Calculated properties

| Crystal | Symmetry | Case | Method | Remark | Result | expt. |
|---|---|---|---|---|---|---|
| ScHfNiRh | No. 216 | - | r2SCAN | - | Sc 3d contribution to N(EF) in states per eV per Sc atom 0.54; Hf 5d contribution to N(EF) in states per eV per Hf atom 0.83; Ni 3d contribution to N(EF) in states per eV per Ni atom 0.63; Rh 4d contribution to N(EF) in states per eV per Rh atom 0.42 | - |
| Fr2ThF7 | No. 15 | - | r2SCAN | - | E above hull 15 meV per atom; mass per unit volume 6.69 g/cm³; E_form (SOC) -3.430 eV/atom | - |
| ScNbGa | No. 129 | - | PBEsol+DMFT | - | largest long-lived d-shell local moment in the paramagnetic state 0.080 μB; largest equal-time local magnetic moment of any d shell 1.741 μB; quasiparticle mass enhancement factor m*/mb 1.047 | - |
| Mg3In6SnTe6I8 | No. 156 | - | r²SCAN+rVV10 | - | mass per unit volume 5.13 g/cm³; formation energy with respect to competing phases 10 meV per atom; crystal binding energy relative to isolated atoms 2.88 eV/atom | - |
| BaAg2Te2 | No. 62 | - | r²SCAN+rVV10 | - | density-of-states mass of conduction electrons 0.68 m₀; Nc at 300 K 1.4e+19 per cm³; energy difference between the first and second conduction bands 0.00 eV; hole effective mass 0.50 m₀; hole DOS effective mass 0.73 m₀; hole effective density of states (Nv) at 300 K 1.6e+19 per cm³ | - |
| strontium bromapatite (Sr5(PO4)3Br) | - | - | HSE06 | - | theoretical band gap Eg 6.7 eV | - |
| cubic perovskite SrSiO3 | - | O(i) center, in the growth regime where the defect forms most readily | r²SCAN with HSE06 band edges | - | formation energy E_f of the defect with charge +2 for a Fermi level at the top of the valence band 4.77 eV; formation energy E_f of the defect with charge 0 for a Fermi level at the top of the valence band 4.20 eV; formation energy E_f of the defect with charge -1 for a Fermi level at the top of the valence band 9.12 eV; formation energy E_f of the defect with charge -2 for a Fermi level at the top of the valence band 13.04 eV | - |
| ScSnTaO6 | No. 102 | - | r2SCAN | - | energy separation between the two highest valence bands 0.28 eV | - |
| Ni3Sb2 | No. 72 | - | MACE-MPA-0 (machine-learned potential) | - | ΔHf -0.2 eV/atom | - |
| LaYSn6 | P4/mmm | - | r2SCAN | - | ε2 at 3 eV excluding the intraband (Drude) term 12; ε2 at 5 eV excluding the intraband (Drude) term 7.4 | - |
| CaZnO2 | No. 62 | - | r2SCAN | - | E above hull 34 meV per atom; crystal binding energy relative to isolated atoms 4.70 eV/atom; mass per unit volume 4.80 g/cm³ | - |
| Sr2AgAl7 | No. 115 | - | r2SCAN | - | elastic constant C11 97.4 GPa; elastic constant C12 37.6 GPa; elastic constant C13 38.4 GPa; elastic constant C33 121 GPa; elastic constant C44 40.5 GPa; elastic constant C66 36.1 GPa | - |
| Ba4FeRh2O9 | No. 150 | - | r²SCAN+U | - | E above hull 0.0 meV per atom; mass per unit volume 6.56 g/cm³ | - |
| Pt2Bi3Te | No. 164 | - | r²SCAN+rVV10 | - | Pt 5d contribution to N(EF) in states per eV per Pt atom 0.17; Bi 6s contribution to N(EF) in states per eV per Bi atom 0.027; Bi 6p contribution to N(EF) in states per eV per Bi atom 0.60; Te 5s contribution to N(EF) in states per eV per Te atom 0.025; Te 5p contribution to N(EF) in states per eV per Te atom 0.19 | - |
| epsilon-TiO | - | - | r2SCAN | - | unit-cell edge length a 4.988 angstrom; c 2.875 angstrom; mass per unit volume 5.136 g/cm³; mean nearest-neighbour (NN) spacing 2.012 angstrom; mean bond length at the O site for 5-fold coordination 2.075 angstrom | a = 4.994, c = 2.877 Å (single crystal, X-ray diffraction); TiO (cubic, Fm-3m): density = 4.93 g/cm³ |
| TiPd2Au4 | No. 12 | - | r2SCAN | metallic, and in good metals electrons carry most of the heat | bulk/shear modulus ratio 3.38; longitudinal sound velocity 3.93 km s⁻¹; speed of sound (transverse waves) 1.81 km s⁻¹; average speed of sound 2.04 km s⁻¹; θD 239 K; minimum lattice thermal conductivity 0.65 W/(m·K) | - |